rutile GeO2 by DFT (PBEsol) => orientation-averaged linear thermal expansion coefficient αL(300 K) 5.593 ppm/°C, heat-capacity-weighted average of the mode Grüneisen parameters at 300 K 1.224, CP(T = 300 K) 52.35 J/(mol K), entropy at 298.15 K 42.30 J/(mol K); vs experiment: linear thermal expansion coefficient 4.51 10⁻⁶/K (tetragonal, 300 K, directional average), Grüneisen parameter 1.166 (rutile, 293 K, thermal, from Hill average bulk modulus, ultrasonic pulse), heat capacity 50.166 J/(mol K) (tetragonal, 298 K), standard entropy 39.71 J/(mol K) (crII, 298.15 K)
Au (space group Fm-3m), at 1.5 GPa by DFT (PBEsol) => orientation-averaged linear thermal expansion coefficient αL(300 K) 13.56 ppm/°C, heat-capacity-weighted average of the mode Grüneisen parameters at 300 K 3.098, CP(T = 300 K) 25.60 J/(mol K), entropy at 298.15 K 47.25 J/(mol K); vs experiment: Au (Fm-3m) at ambient pressure: linear thermal expansion coefficient 14.1 10⁻⁶/K (293 K, selected literature value), standard entropy 11.4 cal/(mol K) (298 K, third-law calorimetry); Au (fcc, Fm-3m) at ambient pressure: Grüneisen parameter 3.03, heat capacity 25.5 J/(mol K) (293 K)
monoclinic BiV2O6 (space group C2/m), double counting: following, kelvin: 600 by PBEsol+DMFT at 600 K => magnetic-ion PDOS normalized to the total DOS at the poorer DMFT gap edge (0 when the gap is absent or determined by a wide band) 0.0 %, electronic heat capacity coefficient by DMFT 22.5 mJ/(mol K²)
trigonal ScIrH3 (space group P-3m1), element: H by PET-OMat, harmonic (on a structure that the potential relaxed and DFT didn't) => edge ratio ν_high/ν_low of the lowest-lying vibrational band gap predicted by an ML potential (1 for a gapless spectrum) 1.15, ZPE (MLIP) 130.5 meV/atom, vibrational contribution to the entropy at T = 298 K (ML potential) 77.5 J/(mol K), harmonic phonon heat capacity at 298 K calculated with a machine-learned potential 70.0 J/(mol K), H phonon band center (MLIP) 1053 cm⁻¹, MLIP-predicted per-axis RMS thermal displacement of H atoms at 298 K 0.166 Å
cubic LiCa2In (space group Fm-3m) by r²SCAN, harmonic, at constant volume => harmonic heat capacity CV at 298 K (r2SCAN) 95.2 J/(mol K)
orthorhombic perovskite SrNbO3 by PBEsol+DMFT at 600 K => magnetic-ion PDOS normalized to the total DOS at the poorer DMFT gap edge (0 when the gap is absent or determined by a wide band) 0.0 %, electronic heat capacity coefficient by DMFT 5.5 mJ/(mol K²)
chalcopyrite CuInSe2 by DFT (PBEsol) => minimum optical phonon frequency ω_min at the Γ point (imaginary modes negative) 55.03 cm⁻¹, orientation-averaged linear thermal expansion coefficient αL(300 K) 6.676 ppm/°C, heat-capacity-weighted average of the mode Grüneisen parameters at 300 K 0.763, CP(T = 300 K) 95.96 J/(mol K), entropy at 298.15 K 158.72 J/(mol K); vs experiment: linear thermal expansion coefficient 6.6 10⁻⁶/K, standard entropy 163 J/(mol K) (298 K, EMF)
Al3VO7 (space group R3m) by r²SCAN, quasi-harmonic to first order, at constant pressure => r2SCAN isobaric heat capacity at 300 K 185 J/(mol K)
B2 HfRu (space group Pm-3m) by DFT (PBE) => orientation-averaged linear thermal expansion coefficient αL(300 K) 6.715 ppm/°C, heat-capacity-weighted average of the mode Grüneisen parameters at 300 K 1.710, CP(T = 300 K) 48.46 J/(mol K), entropy at 298.15 K 69.40 J/(mol K)
sulvanite Cu3NbS4 by PET-OMAD-S (machine-learned potential) => minimum optical phonon frequency ω_min at the Γ point (imaginary modes negative) 87.32 cm⁻¹, orientation-averaged linear thermal expansion coefficient αL(300 K) 11.73 ppm/°C, heat-capacity-weighted average of the mode Grüneisen parameters at 300 K 0.805, CP(T = 300 K) 181.60 J/(mol K), entropy at 298.15 K 241.60 J/(mol K)
B2 NiAl by DFT-LDA => orientation-averaged linear thermal expansion coefficient αL(300 K) 11.48 ppm/°C, heat-capacity-weighted average of the mode Grüneisen parameters at 300 K 1.969, CP(T = 300 K) 45.66 J/(mol K), entropy at 298.15 K 50.54 J/(mol K); vs experiment: linear thermal expansion coefficient 15.1 10⁻⁶/K (B2 (CsCl type)), heat capacity 10.984 cal/(mol K) (298 K), standard entropy 12.93 cal/(mol K) (CsCl type, 298 K)
cubic Hf3NbC4 (space group Pm-3m) by DFT (PBEsol) => orientation-averaged linear thermal expansion coefficient αL(300 K) 5.692 ppm/°C, heat-capacity-weighted average of the mode Grüneisen parameters at 300 K 1.764, CP(T = 300 K) 152.08 J/(mol K), entropy at 298.15 K 153.44 J/(mol K)
tetragonal SrWS4 (space group I4_1/a) by DFT (PBEsol) => minimum optical phonon frequency ω_min at the Γ point (imaginary modes negative) 18.86 cm⁻¹, orientation-averaged linear thermal expansion coefficient αL(300 K) 14.94 ppm/°C, heat-capacity-weighted average of the mode Grüneisen parameters at 300 K 1.139, CP(T = 300 K) 137.76 J/(mol K), entropy at 298.15 K 216.84 J/(mol K)
rock-salt CsF (space group Fm-3m) by DFT (PBEsol) => orientation-averaged linear thermal expansion coefficient αL(300 K) 35.11 ppm/°C, heat-capacity-weighted average of the mode Grüneisen parameters at 300 K 1.790, CP(T = 300 K) 51.36 J/(mol K), entropy at 298.15 K 92.56 J/(mol K); vs experiment: linear thermal expansion coefficient 32 10⁻⁶/K (295 K), Grüneisen parameter 1.49 (expansion), heat capacity 52 J/(mol K) (298 K), standard entropy 92.8 J/(mol K) (298 K)
hexagonal ZrRuSn (space group P-62m), element: Sn by PBEsol, harmonic, at constant volume => constant-volume heat capacity at 298 K (PBEsol, harmonic approximation) 71.4 J/(mol K)
CsCl-type YTl (space group Pm-3m) by DFT (PBEsol) => orientation-averaged linear thermal expansion coefficient αL(300 K) 16.47 ppm/°C, heat-capacity-weighted average of the mode Grüneisen parameters at 300 K 1.935, CP(T = 300 K) 51.36 J/(mol K), entropy at 298.15 K 99.20 J/(mol K)
orthorhombic PuNb2O6 (space group Pmc2_1) by PET-OMat, harmonic, at constant volume, on a structure that the potential relaxed and DFT didn't => harmonic phonon heat capacity at 298 K calculated with a machine-learned potential 183.6 J/(mol K)
rock-salt PbSe (space group Fm-3m) by DFT (PBEsol) => orientation-averaged linear thermal expansion coefficient αL(300 K) 19.60 ppm/°C, CP(T = 300 K) 51.06 J/(mol K), entropy at 298.15 K 101.56 J/(mol K); vs experiment: linear thermal expansion coefficient 19 10⁻⁶/K (298 K), heat capacity 50.2 J/(mol K), standard entropy 102.5 J/(mol K) (298 K)
K3NaBaSb2 (space group R3m), element: Ba by r²SCAN+rVV10, harmonic => high-to-low edge ratio of the lowest-lying vibrational band gap at the r2SCAN level (1 if no gap opens) 1.11, zero-point vibrational energy (ZPVE) from the r2SCAN meta-GGA 17.3 meV/atom, r2SCAN vibrational entropy at 298 K 340.9 J/(mol K), barium phonon band centre ωav (r2SCAN) 55 cm⁻¹, average force constant of the Ba atoms from the r2SCAN meta-GGA 33 N/m, single-axis r.m.s. atomic displacement √⟨u²⟩ of Ba at T = 0 K (r2SCAN meta-GGA) 0.0566 Å
Sr2MgWO6 (space group P21/c) by PET-MAD corrected by r²SCAN, by thermodynamic integration => m.p. 2252 K, ΔH_fus (DFT-corrected potential) 234 kJ/mol, volume change on melting (DFT-corrected potential) 27.5 %
A15 V3Sn by DFT (PBEsol) => minimum optical phonon frequency ω_min at the Γ point (imaginary modes negative) 93.05 cm⁻¹, orientation-averaged linear thermal expansion coefficient αL(300 K) 8.617 ppm/°C, heat-capacity-weighted average of the mode Grüneisen parameters at 300 K 1.712, CP(T = 300 K) 97.28 J/(mol K), entropy at 298.15 K 120.04 J/(mol K); vs experiment: standard entropy 124.7 J/(mol K) (cubic, 298 K)
tetragonal RbBF4 (space group I-4) by r²SCAN, harmonic => high-to-low edge ratio of the lowest-lying vibrational band gap at the r2SCAN level (1 if no gap opens) 2.17, zero-point vibrational energy (ZPVE) from the r2SCAN meta-GGA 72.8 meV/atom, r2SCAN vibrational entropy at 298 K 165.0 J/(mol K), harmonic heat capacity CV at 298 K (r2SCAN) 108.6 J/(mol K)
BaTaNbO6 (space group Pmc21) by r²SCAN, quasi-harmonic to first order, at constant pressure, with the electrons' part, if any => r2SCAN isobaric heat capacity at 300 K 175.5 J/(mol K)
monoclinic BaSrNBr (space group P2/m) by DFT (PBEsol) => orientation-averaged linear thermal expansion coefficient αL(300 K) 16.71 ppm/°C, heat-capacity-weighted average of the mode Grüneisen parameters at 300 K 1.532, CP(T = 300 K) 97.32 J/(mol K), entropy at 298.15 K 161.76 J/(mol K)